Simulation summary

Measurements on TlInTe2 (I4/mcm) find a band gap of 0.86 eV (indirect). We ran HSE06 on tetragonal TlInTe2 (I4/mcm) and found that its calculated least direct gap is 1.20 eV and its calculated band gap with spin-orbit coupling is 0.98 eV.
Experimentally, Zr3N4 (cubic (c-Zr3N4), I-43d) has a band gap of 1.6 eV. We ran r2SCAN on Zr3N4 (P63/m) and found that its calculated least direct gap is 1.75 eV.
Experimentally, CdTe (F-43m) has a band gap of 1.5 eV (single crystal, 300 K, photoacoustic absorption edge) and a band gap of 1.47 eV (zinc blende, 298 K). We ran HSE06 on zinc-blende CdTe (F-43m) and found that its calculated least direct gap is 1.52 eV and its calculated band gap with spin-orbit coupling is 1.22 eV.
We ran HSE06 on Ca2ZnSb2 (Pnma) and found that its calculated least direct gap is 0.56 eV, its calculated band gap with spin-orbit coupling is 0.42 eV and its calculated least direct gap with spin-orbit coupling is 0.42 eV.
Experiment gives Bi2S3 (Pnma) a smallest direct gap of 1.7 eV (electrodeposited film). We ran r2SCANh on orthorhombic bismuth sulfide and found that its calculated least direct gap is 2.21 eV.
We ran HSE06 on CsRb$_2$CrF$_6$ (P$\bar{1}$, #2) and found that its calculated least direct gap is 5.98 eV.
We ran GW (G₀W₀@r2SCAN) on ZnPdF5 (C2/c) and found that its calculated least direct gap is 2.40 eV, its quasiparticle weight at valence top is 0.65 and its quasiparticle weight at conduction bottom is 0.63.
When C$_{10}$H$_6$O$_4$ (Fdd2, #43) is calculated with HSE06, the calculated least direct gap is 3.26 eV and the calculated band gap with spin-orbit coupling is 2.89 eV.
When Rb$_2$MgCl$_4$ (I4/mmm, #139) is calculated with HSE06, the calculated least direct gap is 6.46 eV.
When NiMnO2F2 (P2/c) is calculated with r2SCAN+U, the calculated least direct gap is 2.35 eV.
We ran HSE06 on Cs$_2$VOF$_5$ (I4mm, #107) and found that its calculated least direct gap is 4.95 eV and its calculated band gap with spin-orbit coupling is 4.93 eV.
When Ba$_2$MnTe$_3$ (Pnma, #62) is calculated with HSE06, the calculated least direct gap is 2.09 eV.
We ran HSE06 on Ho3ScO6 (R-3) (remark: 4f levels left out) and found that its calculated least direct gap is 6.14 eV.
When Li$_4$InAsO$_6$ (C2, #5) is calculated with r2SCAN, the calculated least direct gap is 4.02 eV.
When Ag$_5$BiO$_4$ (P2$_1$/c, #14) is calculated with HSE06, the calculated least direct gap is 2.62 eV, the calculated band gap with spin-orbit coupling is 2.43 eV and the calculated least direct gap with spin-orbit coupling is 2.45 eV.
We ran HSE06 on HfGeMoO6 (P42nm) and found that its calculated least direct gap is 1.85 eV.
When Li$_2$PbSiSe$_3$S (Cm, #8) is calculated with HSE06, the calculated least direct gap is 2.63 eV, the calculated band gap with spin-orbit coupling is 1.83 eV and the calculated least direct gap with spin-orbit coupling is 1.83 eV.
When AgCu$_2$AsS$_4$ (I$\bar{4}$2m, #121) is calculated with r2SCAN, the calculated least direct gap is 0.41 eV.
When Rb$_3$LaCe$_2$Te$_6$ (C2/m, #12) is calculated with HSE06, the calculated least direct gap is 2.64 eV.
When Na$_4$EuGe$_2$Te$_6$ (C2, #5) is calculated with HSE06, the calculated least direct gap is 1.59 eV.
When BaSrCrRuO$_6$ (P6$_3$mc, #186) is calculated with r2SCAN, the calculated least direct gap is 0.89 eV.
We ran HSE06 on yttrium selenite (P$\bar{1}$, #2) and found that its calculated least direct gap is 5.55 eV and its calculated band gap with spin-orbit coupling is 5.53 eV.
When Li$_4$NiPtO$_6$ (C2, #5) is calculated with HSE06, the calculated least direct gap is 2.45 eV and the calculated band gap with spin-orbit coupling is 2.11 eV.
When AcIrSe3 (Pnma) is calculated with HSE06, the calculated least direct gap is 1.19 eV and the calculated band gap with spin-orbit coupling is 1.12 eV.
We ran HSE06 on Sr$_6$TeSe$_2$S$_3$ (C2/m, #12) and found that its calculated least direct gap is 2.80 eV, its calculated band gap with spin-orbit coupling is 2.58 eV and its calculated least direct gap with spin-orbit coupling is 2.69 eV.
When NiAs2O6 (P42/mnm) is calculated with HSE06, the calculated least direct gap is 2.40 eV and the density is 6.05 g/cm³.
We ran HSE06 on Tl$_3$PuS$_3$ (P2$_1$/m, #11) and found that its calculated least direct gap is 1.45 eV.
When Hf3SnO7 (Pca21) is calculated with HSE06, the calculated least direct gap is 3.19 eV and the calculated band gap with spin-orbit coupling is 2.98 eV.
We ran r2SCAN+rVV10 on ordered BaTe$_{0.5}$S$_{0.5}$ (Pmmn, #59) and found that its calculated least direct gap is 1.92 eV and its calculated band gap with spin-orbit coupling is 1.68 eV.
We ran GW (G₀W₀@r2SCAN) on AgInSiS4 (I-4) and found that its calculated least direct gap is 3.52 eV, its quasiparticle weight at valence top is 0.76, its quasiparticle weight at conduction bottom is 0.80, its calculated band gap with spin-orbit coupling is 3.19 eV and its calculated least direct gap with spin-orbit coupling is 3.50 eV.
When MgPbP$_2$ (I$\bar{4}$2d, #122) is calculated with HSE06, the calculated least direct gap is 1.12 eV.
When Ba$_3$Sc$_4$O$_9$ (R$\bar{3}$m, #166) is calculated with GW (G₀W₀@r2SCAN), the calculated least direct gap is 5.76 eV, the quasiparticle weight at valence top is 0.76, the quasiparticle weight at conduction bottom is 0.82, the calculated band gap with spin-orbit coupling is 5.48 eV and the calculated least direct gap with spin-orbit coupling is 5.76 eV.